Zn4AuHf (No. 65) / PBEsol / V/N: 15.5 Å³/atom
Co4Ti2Zr3 (No. 12) / r2SCAN / V/N: 15.9 Å³/atom
delafossite silver indium oxide, -1% axial strain in the [11-20] direction / PBEsol / V/N: 14.6 Å³/atom; vs measured: unstrained AgInO2 (R-3m): volume 14.63 Å³/atom (diffraction)
Pd3Mn5 (No. 65) / r2SCAN / V/N: 14.7 Å³/atom
InNa2AsTe4 (No. 10) / r2SCAN+rVV10 / V/N: 28.9 Å³/atom
Bi2ZnCa2 (No. 14) / r2SCAN+rVV10 / V/N: 29.3 Å³/atom
Ga6Ti10C (No. 162) / r2SCAN / V/N: 15.6 Å³/atom
XeF2 (xenon difluoride) (No. 139), +1.5% axial strain in the [001] direction / HSE06+D3 / V/N: 23.2 Å³/atom
Zn2GeSiSb2As2 (No. 5) / r2SCAN / V/N: 24.9 Å³/atom
Pd3EuB (No. 221) / PBEsol+U / V/N: 16.0 Å³/atom; vs measured: volume 14.78 Å³/atom (diffraction)
Mg2Pb2SSe3 (No. 99), biaxially strained by -1.5% in the (110) plane / PBEsol / V/N: 23.4 Å³/atom
Bi2NiRhSr (No. 129) / PBEsol / V/N: 22.7 Å³/atom
chalcopyrite cadmium tin arsenide (No. 122) / r2SCAN / V/N: 28.4 Å³/atom
Au2NiLa6N (No. 14) / r2SCAN / V/N: 27.7 Å³/atom
Mg6S3OSe2 (P1) / r2SCAN / V/N: 21.4 Å³/atom
Ca4Si2Se7S (No. 6), biaxially strained by +1.6% in the (100) plane / r2SCAN / V/N: 26.2 Å³/atom